{"formula": "Fe2Be2Si", "sg": "I4/mmm", "case": "no spin", "xc": "DFT-r2SCAN", "mean atomic volume [A^3/atom]": 9.2}
{"formula": "GdPt2Sn", "sg": "P63/mmc", "xc": "DFT-r2SCAN", "mass per unit volume [g/cc]": 13.50, "signed distance to the hull of all other phases (positive above) [meV atom⁻¹]": -25, "crystal binding energy relative to isolated atoms [eV atom⁻¹]": 5.69, "total DOS at the Fermi energy [per eV per atom]": 0.45}
{"formula": "NiPd", "sg": "I41/amd", "xc": "DFT-PBE", "maximum magnetic moment on an individual atom [μB]": 0.84, "magnetization [T]": 0.47, "absolute spin polarisation at the Fermi level [%]": 80, "energy gain of the FM state over the most stable alternative spin configuration [meV per magnetic atom]": 68}
{"formula": "Zr5Sn2S12", "sg": "P-3m1", "xc": "DFT-PBE", "mass per unit volume [g/cc]": 3.36, "signed distance to the hull of all other phases (positive above) [meV atom⁻¹]": 32, "crystal binding energy relative to isolated atoms [eV atom⁻¹]": 5.20}
{"formula": "K2GeAs2", "sg": "Ibam", "xc": "r²SCAN+rVV10", "mass per unit volume [g/cc]": 3.31, "signed distance to the hull of all other phases (positive above) [meV atom⁻¹]": -25, "crystal binding energy relative to isolated atoms [eV atom⁻¹]": 2.92}
{"formula": "SrAl2O4", "sg": "C2", "xc": "DFT-r2SCAN", "mass per unit volume [g/cc]": 3.39, "crystal binding energy relative to isolated atoms [eV atom⁻¹]": 6.09}
{"formula": "SrCaCd4P4", "sg": "C2/m", "xc": "DFT (LDA)", "m_h* (harmonic average over directions) [m₀]": 0.163}
{"formula": "MnCuSn", "sg": "P63mc", "xc": "DFT-r2SCAN", "mean atomic volume [A^3/atom]": 17.7}
{"formula": "K2S", "sg": "Fm-3m", "xc": "HSE06@PBE", "calculated band gap [eV]": 3.39}
{"formula": "Pb3Zr2TiO9", "sg": "Amm2", "xc": "SevenNet-0 (machine-learned potential)", "softest optical mode frequency at q = 0 (negative if unstable) [cm-1]": -167.0}
{"formula": "K2PdCl4", "sg": "C2/m", "xc": "DFT-HSE06", "calculated band gap [eV]": 3.29, "measured": "K2PdCl4 (P4/mmm): optical gap = 1.83 eV (single crystal, 8 K, optical absorption)"}
{"formula": "Mn3FeB4", "sg": "Pm", "xc": "DFT-r2SCAN", "maximum magnetic moment on an individual atom [μB]": 2.26, "magnetization [T]": 1.45, "absolute spin polarisation at the Fermi level [%]": 7, "energy gain of the FM state over the most stable alternative spin configuration [meV per magnetic atom]": 100}
{"formula": "YB3O6", "sg": "P-6m2", "xc": "DFT-r2SCAN", "optical dielectric constant": 2.23, "lowest zone-centre optical mode frequency [cm-1]": -47, "wavenumber of the highest vibrational mode at the Brillouin zone center with TO–LO splitting [cm-1]": 1539}
{"formula": "Sc4S3N", "sg": "Pm-3m", "xc": "DFT-PBEsol", "mass per unit volume [g/cc]": 3.842, "average nearest-neighbor distance [Å]": 2.502, "lattice constant a [Å]": 5.005, "average nearest-neighbor distance around S (CN = 6) [Å]": 2.502, "average nearest-neighbor distance around N (CN = 6) [Å]": 2.502}
{"formula": "WTeMo2O12", "sg": "Cm", "case": "-0.5% biaxial strain in the (001) plane", "xc": "HSE06@PBE", "calculated min. direct gap [eV]": 2.469}
{"formula": "CuGaSnS4", "sg": "I-4", "xc": "DFT-r2SCAN", "mass per unit volume [g/cc]": 4.10, "signed distance to the hull of all other phases (positive above) [meV atom⁻¹]": 31, "crystal binding energy relative to isolated atoms [eV atom⁻¹]": 3.70}